According to r2SCAN, B1 Rh3 Sn1 (space group P4/mbm, no. 127) has a volume of 13.9 A^3/atom.

At the r2SCAN+rVV10 level, Ge3 Os1 Ru1 (space group Pbcn, no. 60) shows a volume of 15.2 A^3/atom.

At the HSE06 level, Ba1 Br4 Pb1 (space group Pmc21, no. 26) shows a calculated direct band gap of 4.11 eV.

At the r2SCAN+U+rVV10 level, F6 Mn1 Sn1 (space group R-3, no. 148) shows a crystallographic density Dx of 4.41 g/cc and an E_hull (compound itself excluded from the hull) of -84 meV per atom. Experiment gives it a density of 3.98 g/cm³ (LiSbF6 type, pycnometry).

According to r2SCAN+U, Bi1 Co1 O6 Sr2 (space group P21/c, no. 14) has a crystallographic density Dx of 6.79 g/cc.

According to PBEsol, AlB2-type YB2 (under uniaxial strain of -1% in the [11-20] direction) (remark: without LO-TO splitting) has a highest phonon wavenumber at q = 0 (without LO–TO splitting) of 654 1/cm.

According to r2SCAN, La1 Re2 Si2 (space group Imma, no. 74) has a formation energy of -0.59 eV per atom.

At the r2SCAN level, CsCl-type TiBe shows a volume of 12.6 A^3/atom.

According to r2SCAN, Cr2 Ni1 S2 Se2 (space group C2/m, no. 12) has a formation energy of -0.79 eV per atom.

At the r2SCAN level, O5 Rb2 Ti2 (space group R32, no. 155) shows a volume of 21.6 A^3/atom.

According to PBEsol, 3C-SiC (space group F-43m, no. 216) (under uniaxial strain of +1% in the [110] direction) (remark: without LO-TO splitting) has a highest phonon wavenumber at q = 0 (without LO–TO splitting) of 788 1/cm. Measurements on unstrained SiC (3C (zinc blende), F-43m) find a highest zone-centre phonon of 797.5 cm⁻¹ (292 K, FTIR reflectance).

According to PBE, In1 N1 P1 Sc1 (space group P3m1, no. 156) (+2.25% (0001) biaxial strain, out-of-plane dimension fixed) (remark: doubtful) has a low-frequency dielectric constant of 17.2.

At the linear response in PBEsol level, Li1 Sn3 (space group Pm-3m, no. 221) shows an electron-phonon coupling strength of 1.04.

At the r2SCAN+rVV10 level, F1 O3 Te1 Tl3 (space group R3, no. 146) shows a total magnetic moment per atom of 0.00 Bohr magnetons per atom.

At the PBEsol level, C15 Laves phase TaV2 (at 4 gigapascals) shows a unit cell dimension a of 7.008 Å, a crystallographic density Dx of 10.92 g/cc, an average nearest-neighbour interatomic distance of 2.620 Å, a shortest Ta nearest-neighbour distance of 2.905 Å, a distance from Ta to its farthest first-shell neighbor of 3.035 Å and a dilatation ΔV/V of -1.809 %. In the lab, TaV2 (Fd-3m) at ambient pressure shows a = 7.16 Å (diffraction).

At the PET-MAD-S 1.6+D3(BJ) (machine-learned potential) level, Li1 P1 S4 Zn1 (space group I-4, no. 82) (at 3 gigapascals) shows a lattice thermal conductivity (κxx + κyy + κzz)/3 at 300 K of 5.086 W/m·K, a 300 K lattice thermal conductivity (LTC) transverse to the c axis of 4.565 W/m·K, a phonon thermal conductivity along the c-axis at 300 K of 6.128 W/m·K and an average κL at 300 K (isotopically pure) of 5.147 W/m·K.

According to r2SCAN, KAsTe2 (space group C2/c) has a volume of 39.3 A^3/atom.

At the Golden-rule ionisation rates on PBE orbitals with energies corrected to HSE06 level, 20 µm of 3C-GaN, doped to 2e15 cm⁻³ shows an impact ionization (II) threshold for holes of 4.15 eV.

At the HSE06@PBE level, lonsdaleite Si shows a calculated band-gap energy of 0.98 eV. In experiments on it, the optical gap is 1.2 eV (4H, single crystal).

According to r2SCAN+rVV10, Br1 I1 Sr1 (space group Pbcm, no. 57) (remark: without LO-TO splitting) has a highest phonon wavenumber at q = 0 (without LO–TO splitting) of 159 1/cm.

At the r2SCAN level, GaSb, doped with 10^18.5 cm⁻³ Zn, grown at 600 °C with anion share 0.5 shows a log10 of the p-type carrier density in 1/cm³ of 18.68, a log10 of the solubility limit in cm⁻³ of 20.66 and a chemical-potential supersaturation of -0.878 eV.

According to HSE06, Lu1 O2 Rb1 (space group R-3m, no. 166) has a calculated band-gap energy of 5.02 eV.

At the r2SCAN level, Hf1 Si1 Ta4 (space group P3m1, no. 156) shows a total magnetic moment per atom of 0.00 Bohr magnetons per atom.

At the PBEsol on HSE06 bands + SOC level, cubic AlP (shear strain of +3.6% between the [110] and [001] directions) shows an isotropic average of the electron mobility at T = 300 K of 485.7 cm²/(V s) and a hole mobility μh at 300 K (averaged over directions) of 217.3 cm²/(V s). When unstrained AlP (zincblende, F-43m) is measured, the electron mobility is 80 cm²/(V s) (300 K, high-purity).